| compound | symmetry | system | expt. | functional | result |
|---|---|---|---|---|---|
| NZP-type RbTi2(PO4)3 | - | - | - | HSEsol | elastic constant C33 254 GPa; elastic constant C44 91.2 GPa; elastic constant C66 55.6 GPa |
| Ba4AsTe2Br | I4/mmm | - | - | hybrid DFT (HSE06) | elastic constant C33 49.33 GPa; elastic constant C44 11.69 GPa; Poisson's ratio (Hill average) 0.255; longitudinal speed of sound in a polycrystal 3.230 km/s; transverse speed of sound in a polycrystal 1.852 km/s; elastic Debye temperature 177.0 K |
| TiNb5N6 | R32 | - | - | DFT (PBEsol) | elastic constant C33 806.9 GPa; elastic constant C44 208.6 GPa; Poisson's ratio (Hill average) 0.236; longitudinal speed of sound in a polycrystal 8.753 km/s; transverse speed of sound in a polycrystal 5.144 km/s; elastic Debye temperature 776.3 K |
| Sr2PdCuAs2 | P-6m2 | - | - | DFT (PBEsol) | elastic constant C33 90.65 GPa; elastic constant C44 33.18 GPa; Drude plasma energy (mean over directions) 3.553 eV; Drude plasma energy (in the basal plane) 4.350 eV; resistivity times mean free path, ρλ (mean over directions) 29.07 10⁻¹⁶ Ω m²; resistivity times mean free path, ρλ (in the basal plane) 19.39 10⁻¹⁶ Ω m² |
| brucite (Mg(OH)2) | - | - | C33 46.3 GPa (brucite, trigonal, single crystal, 300 K, Brillouin scattering), C44 21.7 GPa (brucite, trigonal, single crystal, 300 K, Brillouin scattering) | SCAN | elastic constant C33 70.4 GPa; elastic constant C44 33.3 GPa; elastic constant C66 65.2 GPa |
| W | Im-3m | - | C44 161 GPa (cubic, single crystal, 298 K, adiabatic) | AM05 | elastic constant C33 560 GPa; elastic constant C44 154 GPa; elastic constant C66 154 GPa |
| W2Al | I4/mcm | - | - | hybrid DFT (HSE06) | elastic constant C33 431.1 GPa; elastic constant C44 128.6 GPa; Poisson's ratio (Hill average) 0.291; longitudinal speed of sound in a polycrystal 5.430 km/s; transverse speed of sound in a polycrystal 2.950 km/s; elastic Debye temperature 396.0 K |
| zinc blende BP | - | - | C44 160 GPa (zincblende, 298 K, Brillouin scattering) | vdW-DF2 | elastic constant C33 326 GPa; elastic constant C44 176 GPa; elastic constant C66 176 GPa |
| Hf6RuRh | I4/mmm | - | - | DFT (r2SCAN) | elastic constant C33 179.4 GPa; elastic constant C44 74.65 GPa; Poisson's ratio (Hill average) 0.303; longitudinal speed of sound in a polycrystal 4.012 km/s; transverse speed of sound in a polycrystal 2.132 km/s; elastic Debye temperature 263.6 K |
| BaTaNO2 | P4mm | - | - | DFT (PBEsol) | elastic constant C33 140.6 GPa; elastic constant C44 105.4 GPa; Poisson's ratio (Hill average) 0.230; longitudinal speed of sound in a polycrystal 5.609 km/s; transverse speed of sound in a polycrystal 3.322 km/s; elastic Debye temperature 455.9 K |
| Y3TiB8 | P6/mmm | - | - | DFT (r2SCAN) | elastic constant C33 352.4 GPa; elastic constant C44 174.0 GPa; highest zone-centre vibration of the computed cell 798.2 cm⁻¹; energy of mixing from YB2 and TiB2 in the P6/mmm structure 71.71 meV/atom; Poisson's ratio (Hill average) 0.148; longitudinal speed of sound in a polycrystal 9.059 km/s |
| TbPO4 | I41/amd | - | - | DFT (PBEsol) | elastic constant C33 370 GPa; elastic constant C44 71.0 GPa; elastic constant C66 16.6 GPa |
| Ca2AuP | R3m | - | - | DFT (PBEsol) | elastic constant C33 60.29 GPa; elastic constant C44 20.23 GPa; Poisson's ratio (Hill average) 0.305; longitudinal speed of sound in a polycrystal 3.697 km/s; transverse speed of sound in a polycrystal 1.960 km/s; elastic Debye temperature 220.3 K |
| SnSe2 | R-3m | on the lattice of ZrSe2 | - | HSE06+D3 | elastic constant C33 19.28 GPa; elastic constant C44 3.36 GPa; Poisson's ratio (Hill average) 0.267 |
| skutterudite PrRu4P12 | - | - | - | DFT (PBE) | elastic constant C33 294 GPa; elastic constant C44 102 GPa; elastic constant C66 102 GPa |
| fcc Cu | - | - | C44 75.7 GPa (single crystal, 298 K), C66 75.2 GPa (single crystal) | MS2 | elastic constant C33 210 GPa; elastic constant C44 96.1 GPa; elastic constant C66 96.1 GPa |
| Sc6InAlN8 | R3m | - | - | DFT (PBEsol) | elastic constant C33 432.5 GPa; elastic constant C44 129.1 GPa; Poisson's ratio (Hill average) 0.226; longitudinal speed of sound in a polycrystal 9.028 km/s; transverse speed of sound in a polycrystal 5.373 km/s; elastic Debye temperature 797.0 K |
| ThSi2-type USi2 | - | - | - | DFT (PBEsol) | elastic constant C33 258.4 GPa; elastic constant C44 91.15 GPa; Poisson's ratio (Hill average) 0.275; longitudinal speed of sound in a polycrystal 5.227 km/s; transverse speed of sound in a polycrystal 2.912 km/s; elastic Debye temperature 373.5 K |
| malayaite (CaSnSiO5) | - | - | - | BEEF-vdW | elastic constant C33 190 GPa; elastic constant C44 39.0 GPa; elastic constant C66 34.9 GPa |
| WPd4 | I4/m | - | - | DFT (PBEsol) | elastic constant C33 334.2 GPa; elastic constant C44 133.5 GPa; Poisson's ratio (Hill average) 0.327; longitudinal speed of sound in a polycrystal 5.179 km/s; transverse speed of sound in a polycrystal 2.629 km/s; elastic Debye temperature 359.5 K |
| PrFe4P12 | Im-3 | - | - | vdW-DF3-opt2 | elastic constant C33 333 GPa; elastic constant C44 116 GPa; elastic constant C66 116 GPa |
| TiMoTaSe6 | P3m1 | - | - | rVV10 | elastic constant C33 50.89 GPa; elastic constant C44 15.58 GPa; Poisson's ratio (Hill average) 0.244 |
| rock salt BaSe | - | - | - | rev-vdW-DF2 | elastic constant C33 92.4 GPa; elastic constant C44 15.1 GPa; elastic constant C66 15.1 GPa |
| Sc2SeTe2 | R-3m | - | - | rVV10 | elastic constant C33 49.96 GPa; elastic constant C44 14.18 GPa; Poisson's ratio (Hill average) 0.243 |
| hexagonal ReB2 | - | - | C33 1023 GPa (hexagonal ReB2 type, 295 K, resonant ultrasound spectroscopy), C44 269 GPa (hexagonal ReB2 type, 295 K, resonant ultrasound spectroscopy), C66 241 GPa (hexagonal ReB2 type, 295 K, resonant ultrasound spectroscopy) | HSE06+D3 | elastic constant C33 1173 GPa; elastic constant C44 311 GPa; elastic constant C66 276 GPa |
| Ti3CN2 | I4/mmm | - | - | DFT (PBEsol) | elastic constant C33 580.9 GPa; elastic constant C44 191.5 GPa; Poisson's ratio (Hill average) 0.210; longitudinal speed of sound in a polycrystal 10.26 km/s; transverse speed of sound in a polycrystal 6.215 km/s; elastic Debye temperature 965.8 K |
| ordered MgZnHf0.5Ti0.5Ir | P-4m2 | - | - | DFT (PBEsol) | elastic constant C33 184.7 GPa; elastic constant C44 85.00 GPa; Poisson's ratio (Hill average) 0.336; longitudinal speed of sound in a polycrystal 4.546 km/s; transverse speed of sound in a polycrystal 2.257 km/s; elastic Debye temperature 301.9 K |
| chalcopyrite ZnGeAs2 | I-42d | - | - | revTPSS | elastic constant C33 99.5 GPa; elastic constant C44 51.0 GPa; elastic constant C66 50.0 GPa |
| fluorite CdF2 | Fm-3m | - | C44 21.8 GPa (cubic) | vdW-DF-cx | elastic constant C33 178 GPa; elastic constant C44 20.1 GPa; elastic constant C66 20.1 GPa |
| AlB2-type ZrB2 | P6/mmm | - | C33 436.1 GPa (single crystal, 300 K), C44 247.5 GPa (single crystal, 300 K), Poisson's ratio 0.135 (single crystal, 300 K, rectangular parallelepiped resonance), Debye temperature 910 K | DFT (r2SCAN) | elastic constant C33 445.7 GPa; elastic constant C44 256.3 GPa; Poisson's ratio (Hill average) 0.130; longitudinal speed of sound in a polycrystal 9.628 km/s; transverse speed of sound in a polycrystal 6.280 km/s; elastic Debye temperature 942.3 K |
| Ta3V8Au | P3m1 | - | - | hybrid DFT (HSE06) | elastic constant C33 320.6 GPa; elastic constant C44 64.59 GPa; Poisson's ratio (Hill average) 0.351 |
| cadmoselite (CdSe) | - | - | C33 83.6 GPa (hexagonal, single crystal, constant electric field), C44 13.17 GPa (single crystal, 298 K), C66 14.3 GPa (hexagonal, 298 K, ultrasound) | DFT-LDA | elastic constant C33 90.7 GPa; elastic constant C44 13.6 GPa; elastic constant C66 15.1 GPa |